Nb5Mo4Co (P4/mmm) was studied in r²SCAN, where its μ_0M_s equals 0.11 T and its Fermi-level spin polarization equals 17 %.
Within HSE06+D3, tetragonal Ag<sub>2</sub>InGaSe<sub>4</sub> (I-4, tetragonal) is found to have a computed E<sub>g</sub>^dir of 1.26 eV, a computed SOC-corrected band gap of 1.20 eV, a calculated density of 5.85 g/cm^3 and a formation energy ΔE<sub>cp</sub> relative to the most competing phases of 1 meV/atom. In experiments on AgGa0.5In0.5Se2 (alloy, I-42d), the band gap is 1.4 eV (optical transmission edge).
monoclinic IrCu<sub>7</sub>Zn<sub>3</sub> (Cm, monoclinic) was studied in r²SCAN, where its resistivity–mean free path product along the worst axis equals 22.2 ×10⁻¹⁶ Ω m².
orthorhombic ScMg<sub>3</sub>Pt<sub>4</sub> (Pmma, orthorhombic) was studied in r²SCAN, where its plasma energy equals 5.92 eV, its square root of the mean-square Fermi velocity equals 8.48 ×10⁵ m/s, its electrical resistivity times electron MFP equals 12.5 ×10⁻¹⁶ Ω m², its smallest intraband plasma frequency equals 5.11 eV, its largest principal value of ω<sub>p</sub> equals 6.38 eV and its ρλ product along the best axis equals 10.9 ×10⁻¹⁶ Ω m².
Within r2SCAN+rVV10, In2(O2)F4 (C2/m) is found to have a ΔH<sub>f</sub> of -2.12 eV atom⁻¹.
Within PBEsol0, tetragonal BaSrCa<sub>2</sub>Sb<sub>2</sub>O (I4mm, tetragonal) ((001) biaxial strain, ε = -2.4%) is found to have a computed minimum direct band gap of 1.704 eV, an energy relative to the unstrained structure of 12.05 meV/atom and a mean in-plane stress σ<sub>∥</sub> (positive = tensile) of -2.942 GPa.
Within r2SCAN+rVV10, monoclinic C<sub>17</sub>H<sub>21</sub>BrO (P2<sub>1</sub>, monoclinic) is found to have a number of 4p electrons per bromine atom in filled states of 5.0 and a centroid of the occupied Br 4p PDOS (E<sub>VBM</sub> = 0) of -2.58 eV.
Within r2SCAN+rVV10, rhombohedral sodium hexachloroplumbate(IV) (R-3, rhombohedral) is found to have a m<sub>n</sub>* parallel to the (001) plane of 2.4 m0 and an electron effective mass along [001] of 1.4 m0.
rhombohedral zinc indium selenide (R3m, rhombohedral) was studied in r2SCAN+rVV10, where its mean atomic volume equals 26.1 Å3/atom. Measurements on ZnIn2Se4 (I-4) find a volume of 26.60 Å³/atom (diffraction).
Within r2SCAN+rVV10, WSSe monolayer (Se side down) contacted by AuIn<sub>2</sub>(111) is found to have an unrelaxed W<sub>sep</sub> of 0.410 J m⁻², an interfacial separation d<sub>int</sub> of 2.968 angstrom, a contact work function of 4.210 eV and a ΔE<sub>vac</sub> on adding the sheet of 0.644 eV.
hexagonal Sr<sub>5</sub>Mg<sub>19</sub>Si<sub>12</sub> (P-62m, hexagonal) was studied in r²SCAN, where its mean atomic volume equals 22.2 Å3/atom.
Within HSE06, rhombohedral NiTcF<sub>6</sub> (R-3, rhombohedral) is found to have a largest sphere-integrated Ni moment magnitude of 1.76 μB and a largest sphere-integrated Tc moment magnitude of 1.76 μB.